Computed values

crystal; symmetry; system; functional; remark; result; experimental value
CuP2Se; Pbca, No. 61; Cl_Se; DD-RSH-CAM; further charges may be stable; "transition level above valence band (0/-1) 0.68 eV; transition level below conduction band (0/-1) 0.83 eV"; -
tantalum rhodium boride (TaRh3B); Pm-3m, No. 221; on the lattice of HfRh3B; DFT (LDA); -; density of states within about 0.2 eV of the Fermi level 1.369 states/eV per atom; -
intermetallic Mg5PdAu6; Immm, No. 71; -; DFT-r2SCAN; metallic, and in good metals electrons carry most of the heat; "bulk over shear modulus 4.20; longitudinal sound speed 3.46 km/s; transverse sound speed 1.47 km/s; mean sound speed 1.66 km/s; Debye temperature 192 K; minimum lattice thermal conductivity 0.54 W/(m K)"; -
Sb(TeO3)Cl; Pnma; -; r2SCAN+rVV10 and r2SCAN; -; mean electronic permittivity 4.46; -
nickel rhodium germanide (NiRhGe4); P4/mmm, No. 123; -; DFT-r2SCAN; -; energy of formation -0.2 eV/atom; -
amorphous As17Ge11Si10Se62; -; -; r2SCAN+rVV10; a learned potential made the glass; "electronic dielectric constant 5.90; static dielectric constant 7.70"; -
CsH5P2O6; C2/c, No. 15; -; DFT-HSE06; -; "electronic permittivity 2.23; refractive index 1.49; birefringence 0.040; reflectance below the gap 0.039; electronic polarisability 13.0 Å³ per formula unit"; -
Ba2Ge; Pnma; -; r2SCAN + spin-orbit coupling; The undoped crystal's own electrons and holes change the coefficient by 10 μV/K or more up to 10¹⁸ per cm³ at 300 K, up to 10¹⁹ at 600 K and up to 10²⁰ at 900 K, and the second set's often at heavier doping and lower temperature too. Those values, of which some even have their sign reversed, hang on the gap, and on giving electrons and holes the same relaxation time. r2SCAN usually makes a gap too narrow. HSE06 gives these bands a gap of 0.33 eV; "undoped conductivity over relaxation time (300 K) 0.030 ×10¹⁸ per Ω m s; undoped conductivity over relaxation time (600 K) 0.48 ×10¹⁸ per Ω m s; undoped conductivity over relaxation time (900 K) 1.6 ×10¹⁸ per Ω m s"; -
CrAsTe; P2_13, No. 198; -; DFT-r2SCAN; -; "field gradient Vzz (Cr) -0.196 ×10²¹ V/m²; field gradient's asymmetry (Cr) 0.00; quadrupole coupling size (Cr) 0.712 MHz; highest NQR line (Cr) 0.356 MHz; field gradient Vzz (As) 29.0 ×10²¹ V/m²; field gradient's asymmetry (As) 0.00"; -
Ba2Au; C2/m; -; r2SCAN+rVV10; -; volume 43 Å³/atom; -
BaSiF6; R-3m; +3% uniaxial strain along [0001]; HISS; -; volume 13 Å³/atom; unstrained BaSiF6 (R-3m): volume 13.08 Å³/atom (diffraction)
indium aluminum phosphide (InAl4P5); R3m, No. 160; -0.5% biaxial strain in the (0001) plane; DFT-r2SCAN; -; "energy relative to the unstrained cell 0.638 meV/atom; mean in-plane stress, positive in tension -0.956 GPa"; -
intermetallic Sr2Pd4AuBi3; P-4m2, No. 115; -; r2SCAN+rVV10; -; "mean Bader charge (Sr) 1.45 e; mean Bader charge (Pd) -0.58 e; mean Bader charge (Au) -0.55 e; mean Bader charge (Bi) -0.01 e"; -
SnSeS; P6_3mc, No. 186; -; r2SCAN+rVV10; -; band centre from the valence band top (filled shells, S 3p) -2.22 eV; -
intermetallic Y2Pt; Pnma, No. 62; -; r2SCAN, with independent particles; -; "film's extinction coefficient k at 248 nm 2.21; film's refractive index n at 248 nm 2.27"; -
Fd-3m Lu2Sn2O7(110) on Fd-3m Ge(110); -; -; r2SCAN+rVV10 with HSE06 band edges; -; "valence offset (film less substrate) -3.44 eV; conduction offset (film less substrate) 0.34 eV"; -
intermetallic Mg6PtAg; I4/mmm, No. 139; -; BLYP; -; energy of formation -0.4 eV/atom; -
lanthanum iridium germanide (LaIr6Ge6); P6/mmm, No. 191; -; DFT-r2SCAN; -; mean interband ε2 from 800 to 2500 nm 22; -
beryllium gallium telluride (BeGa2Te4); I-4, No. 82; -; r2SCAN+rVV10 shifted to the HSE06 gap; -; "refractive index at long wavelengths 2.96; electronic permittivity 8.77; refractive index at 589 nm 3.41; birefringence at long wavelengths 0.042; birefringence at 589 nm 0.054; onset of direct absorption at 1 per μm 2.36 eV"; -
copper zinc indium sulfide (Cu2ZnIn2S5); Cm, No. 8; -; DFT-HSE06; -; "calculated least direct gap 1.19 eV; calculated band gap with spin-orbit coupling 1.19 eV; density 4.55 g/cm³; energy above competing phases 12 meV/atom"; -
AuGa2/6H-SiC (0001); -; -; DFT-r2SCAN; -; interface energy 1.59 J/m²; -
rubidium potassium rhodium oxide (Rb2K2RhO4); C2/m, No. 12; -; DFT-HSE06; -; calculated least direct gap 2.58 eV; -
silver cadmium tungsten oxide (AgCd2WO6); C2/m, No. 12; -; DFT-HSE06; -; calculated band gap 1.9 eV; -
Nd3Si2S8I; C2/c; at 600 K; DFT-r2SCAN; -; "median free path (heat carriers) 8.6 nm; median speed (heat carriers) 2.2 km/s; median lifetime (heat carriers) 3.9 ps"; -